Simulation summary

With r2SCAN, we obtain for a (010) slab of Au$_4$Sr$_3$Si$_4$ in Immm (top layer Au4Sr3Si4, then Au4Sr3Si4) a displacement of surface strontium atoms away from the middle of the slab of -0.09 Å, a displacement of surface gold atoms away from the middle of the slab of -0.06 Å and a displacement of surface silicon atoms away from the middle of the slab of 0.02 Å.

Calculations on BeAs$_2$ in I4$_1$22 with r2SCAN+rVV10 yield a cell volume per atom of 17.9 Å³ per atom.

With HISS, we obtain for a (001) slab of PtLaGe$_2$ in Cmcm (6.6 Å thick) a density of electronic states g(E) within roughly 0.2 eV on either side of the Fermi level of 0.560 states/eV per atom.

Calculations on WTlRbS$_4$ in P2$_1$/m with r2SCAN+rVV10 yield a W–S nearest-neighbor distance of 2.19 Å, a Tl–S nearest-neighbor distance of 3.19 Å and a Rb–S nearest-neighbor distance of 3.26 Å.

Calculations on Sr$_2$Ge$_3$O$_8$ in C2/m with r2SCAN yield a dE_g/dP of 47.5 meV/GPa, a calculated ∂E$_g$/∂(ln V) of -6.41 eV, a calculated derivative of the smallest direct gap with respect to ln V of -6.96 eV and an inverse volume compressibility of 135 GPa.

Calculations on Bi$_6$O$_8$Te in R-3 with LAK yield an average electron effective mass of 0.59 m_0.

With r2SCAN+rVV10, we obtain for rhombohedral PdCoO$_2$(0001)/tetragonal TiSb$_2$(110) a work of separation per unit area of 4.14 J/m², a shortest interatomic distance across the interface of 2.52 Å and a contact potential difference of -0.193 eV.

In the lab, Li2ZnCl4 (Fd-3m) shows a volume of 19.77 Å³/atom (diffraction). Calculations on Li2ZnCl4 in Fd-3m with r2SCAN yield a cell volume per atom of 19.6 Å³ per atom.

Measurements on SnCu3 (phase not stated) find a band gap of 0 eV (a metal, no gap). Calculations on D03 SnCu$_3$ with WC yield a calculated E$_g$ of 0.00 eV.

Calculations on IrGe4 in Ccce with r2SCAN yield a calculated E$_g$ of 0.00 eV.

Calculations on Rb$_4$P$_2$Se$_9$ in C2/c with r2SCAN+rVV10 yield a dE_g/dP of -16.8 meV/GPa, a calculated ∂E$_g$/∂(ln V) of 0.27 eV, a calculated derivative of the smallest direct gap with respect to ln V of 0.27 eV and an inverse volume compressibility of 16.2 GPa.

Calculations on GaAlP2 in Pna21 with r2SCAN yield a compression modulus of 89 GPa.

Calculations on NbNi6Cu in P-6m2 with r2SCAN yield a reflectivity at 450 nm of 62 %, a reflectivity at 550 nm of 62 %, a reflectivity at 633 nm of 61 % and a reflectivity at 650 nm of 61 %.

With MS1, we obtain for Hf2TiN in Cmmm (on the lattice of Hf2ZrN) a calculated E$_g$ of 0.00 eV.

With r2SCAN with HSE06 band edges, we obtain for a magnesium antisite on the strontium site in double perovskite WMgSr$_2$O$_6$ in I4/m (remark: further charges may be stable) a (0/+2) transition level above the valence band of 0.82 eV and a (0/+2) transition level below the conduction band of 3.63 eV.

Calculations on Rh$_3$Sr$_2$Ge in R-3m with r2SCAN yield a calculated density of 8.11 g/cm3, an energy above the convex hull of competing phases of 9 meV per atom, a cohesive energy of 4.49 eV/atom and a N(E$_F$) of 0.49 per eV per atom.